Computed values

zinc-blende GaAs (space group F-43m, #216), uniaxial [110] strain of -1.2% by PET-OMat-S (machine-learned potential) -> orientation-averaged phonon thermal conductivity at 300 K 32.76 W/m-K, average lattice thermal conductivity of the isotopically pure crystal at 300 K 33.39 W/m-K; vs experimental value: unstrained GaAs (F-43m): thermal conductivity 0.48 W/(cm K) (rounded guide value)
WNb3 (space group P4/mmm) by PBEsol -> softest optical mode frequency at q = 0 (negative if unstable) 109.8 cm^-1, phonon-limited basal-plane resistivity at 300 K 10.71 μΩ-cm, phonon contribution to the c-axis resistivity at 300 K 10.99 μΩ-cm, electron-phonon coupling parameter 0.746, conduction-electron mean free path at 300 K 5.614 nm
NiSnO2(OH)2 (space group Fdd2) by r2SCAN+U -> maximum local magnetic moment 1.72 Bohr magnetons, net magnetization 0.00 T, min(E$_{non}$-FM) − E$_{FM}$ -6 meV per magnetic atom
trigonal TaSi$_2$C$_3$ (space group P3m1, #156) by PBE -> density of states N(E) averaged over approximately E$_F$ ± 0.2 eV 0.391 states/eV per atom
delafossite CuTaN2 (space group R-3m) by r2SCAN -> formation energy from the elements -0.70 eV atom⁻¹
Rb3Co3F14 (space group P-1) by r2SCAN+U -> crystal density 3.81 g/cm^3, formation energy with respect to competing phases 6 meV/atom
monoclinic TaNbO$_5$ (space group P2/m, #10), +0.75% isotropic strain within the (001) plane by PBEsol (remark: doubtful) -> electron effective mass 0.43 mₑ
tetragonal LiMnCuGe$_2$ (space group P4/nmm, #129) by r2SCAN, from the Fermi surface -> mean plasma frequency 2.87 eV
fluorite-type LaH2 (space group Fm-3m), +3% biaxial strain in the (001) plane, other dimensions held by PBEsol -> density of states N(E) averaged over approximately E$_F$ ± 0.2 eV 0.337 states/eV per atom, average Fermi velocity 4.857 10⁵ m/s, direction-averaged Drude plasma frequency 3.767 eV, Drude plasma frequency for light polarized in the basal plane 3.717 eV, bare c-axis plasma frequency ω$_p$,c 3.865 eV, direction-averaged resistivity scaling figure of merit (ρ$_{0λ}$) 17.56 10⁻¹⁶ Ω m²; vs experimental value: LaH2 (Fm-3m): plasma energy 3.88 eV (film, ellipsometry)
monoclinic KCuP$_2$Se$_5$ (space group P2$_1$/c, #14) by r2SCAN+rVV10 -> hole effective mass in the heaviest direction 5.63 mₑ, energy separation to the next band at the valence band maximum 0.14 eV, smallest vertical gap to the next band up among states near the conduction band edge 0.00 eV, minimum energy spacing between the highest and second-highest valence bands near the band edge 0.00 eV, magnitude of the exchange splitting of the conduction band edge 0.00 eV, magnitude of the exchange splitting of the valence band edge 0.00 eV
orthorhombic MoO$_3$·H$_2$O (space group Cmc2$_1$, #36) by r2SCAN -> optical permittivity ε$_{opt}$ 4.02
trigonal ZnBe$_2$N$_2$ (space group P-3m1, #164) by r2SCAN -> magnetic moment 0.00 μB per atom
cubic Mg$_2$Ge, at 1.5 GPa by PBEsol (remark: without LO-TO splitting) -> highest optical phonon frequency at Γ 262 cm^-1
orthorhombic TaWMo$_2$ (space group Cmm2, #35) by r2SCAN -> density of states N(E) averaged over approximately E$_F$ ± 0.2 eV 0.412 states/eV per atom, average Fermi velocity 7.237 10⁵ m/s, modulus of rigidity (Hill average) 117.5 GPa, E$_{VRH}$ 307.1 GPa, direction-averaged Drude plasma frequency 6.796 eV, direction-averaged resistivity scaling figure of merit (ρ$_{0λ}$) 9.454 10⁻¹⁶ Ω m²
monoclinic Na$_8$V$_{15}$O$_{27}$ (space group Cm, #8) by r2SCAN+U (remark: the magnetic order is undecided) -> maximum local magnetic moment 1.53 Bohr magnetons, net magnetization 0.11 T, magnitude of the spin polarisation P at the Fermi energy 68 %, min(E$_{non}$-FM) − E$_{FM}$ -33 meV per magnetic atom
tetragonal Mg$_2$VNi$_3$Sb$_3$ (space group I-4m2, #119) by PBE -> theoretical band gap 0.00 eV